First-principles data

YV6Ge6 (space group P6/mmm) / DFT (r2SCAN) / computed band gap 0.00 eV
BaMnO2 (space group Cmcm) / DFT (r2SCAN) / volume 15.7 Å3/atom
KTl4Se2I (space group I4/mcm) / r²SCAN+rVV10 / largest principal effective mass of holes 0.53 m0 / energy separation to the next band at the valence band maximum 0.97 eV / minimum CB to CB+1 separation ΔE_min around the CBM 0.53 eV / minimum VB1–VB2 splitting over states near the VBM 0.85 eV
Sr2CaC3S (space group P21) / BEEF-vdW, an upper bound / stabilisation energy of the polar phase relative to the non-polar reference -4.1 meV per atom
PrBi2 (space group Cmce) / DFT (r2SCAN) / D_calc 9.47 g/cc / energy above the convex hull of competing phases 29 meV per atom / DOS(EF) 0.28 per eV per atom
PtCd2Zn2 (space group Pn-3m) / DFT (r2SCAN) / D_calc 8.48 g/cc / energy above the convex hull of competing phases 99 meV per atom / energy of cohesion 2.38 eV per atom / DOS(EF) 0.19 per eV per atom
Ca(N3)2 (calcium diazide) (space group Ccce), gap: own, wavelength: 589, thickness: 500 / r²SCAN with independent particles and r²SCAN's gap, at 589 nm / refractive index n at 589 nm (below the direct band gap) 2.07 / refractive-index anisotropy Δn at 589 nm (when below the direct energy gap) 1.145
InScO3 (001) (space group C2/m), 6.6 Å film / DFT (PBEsol) / conduction band minimum below the vacuum level 3.88 eV
InBPSb (space group R3m), +3% biaxial strain in the (0001) plane / optB88-vdW / energy relative to the unstrained structure 18.04 meV per atom / avg. in-plane stress (+ = tension) 3.942 GPa
Zr2TiBeN (space group Cmcm) / r²SCAN+rVV10 / solar absorptance of a flat surface 46 % / localised surface plasmon Q factor (−ε1/ε2) for 633 nm light 0.00 / R(633 nm) 55 %
YTeCl (space group Pmmn) / r²SCAN+D4 / ε(0) 11.2
BaTeO3 (barium tellurite) (space group P21/m) / DFT (r2SCAN) / ε∞ 3.64 / frequency of the softest optical mode at the Brillouin-zone center 55 cm-1 / maximum zone-center phonon frequency with LO-TO splitting 763 cm-1
orthorhombic CrVO4 (space group Cmcm) / hybrid DFT (HSE06) / computed band gap 3.73 eV [experiment: band gap 2.62 eV (orthorhombic CrVO4-type (phase III), powder, 300 K, optical absorption)]
AgO2 (space group Cccm) / DFT (r2SCAN) / volume 13.1 Å3/atom
AlNbCO (space group P3m1) / DFT (PBEsol) / volume 12.4 Å3/atom
westerveldite (iron monoarsenide) / DFT (r2SCAN) / computed band gap 0.00 eV [experiment: band gap 0 eV (metallic, no gap)]
LiAg2PS4 (space group I222) / r²SCAN+rVV10 / formation energy -0.51 eV per atom
Rb3Ag3As2 (0001) (space group R-3m) / r²SCAN+rVV10 / semilocal ionisation potential IP = E_vac − EV 2.48 eV / depth of the conduction band minimum below the vacuum level in semilocal DFT 0.94 eV
MgIn2SiP4 (space group Pmn21), start: r²SCAN / GW (G0W0 from r²SCAN) / computed band gap 2.59 eV
Bi2MnO4 (space group P21) / r²SCAN+rVV10 / volume 16.8 Å3/atom
GaAl2PSb2 (space group Cm) / DFT (PBEsol) (remark: doubtful) / ε(0) 14.1
Ca2Hf2SiCl5 (space group Immm) / PET-OMat-S (machine-learned potential) / formation energy -1.62 eV per atom
YCCl (space group C2/m) / r²SCAN+rVV10, from the optical spectrum / intraband plasma frequency 3.94 eV
PbIBr (lead bromoiodide) (space group Pnma) / r²SCAN+rVV10 / volume 32.7 Å3/atom
LaIr3Si2 (space group Imma), no spin / DFT (r2SCAN) / D_calc 12.84 g/cc / energy of cohesion 6.81 eV per atom / DOS(EF) 0.21 per eV per atom
C15 TaV2 / WC / volume 14.7 Å3/atom [experiment: volume 15.29 Å³/atom (diffraction)]
monoclinic zirconium(IV) oxide (space group P21/c), at 6 GPa / rigid-ion Morse (force field) / volume 11.4 Å3/atom [experiment: ZrO2 (P21/c) at ambient pressure: volume 11.72 Å³/atom (diffraction)]
Li4BN2(N3) (space group P4/mmm) / hybrid DFT (HSE06) / computed band gap 4.48 eV
Sr3CaTl12 (space group Im-3m) / DFT (PBEsol) / average linear CTE at room temperature from full quasi-harmonic PBEsol calculations 39.8 ppm/°C / fraction of the positive thermal expansion canceled by negative-Grüneisen modes at room temperature (PBEsol) 0.0 % / adiabatic dT/dP at room temperature (DFT-PBEsol) 18.3 K/GPa
CoCrMoO6 (space group P-421m) / DFT (r2SCAN) / D_calc 5.69 g/cc / energy of cohesion 5.37 eV per atom
TlCrS2 (space group R3m) / DFT (r2SCAN) / computed band gap 0.20 eV
Bi2O2Se (bismuth oxyselenide) (space group I4/mmm) / PBE+D4 / directionally averaged hole effective mass (harmonic mean) 0.490 m0 [experiment: hole mass 2.41 m_e (single crystal, longitudinal, ARPES)]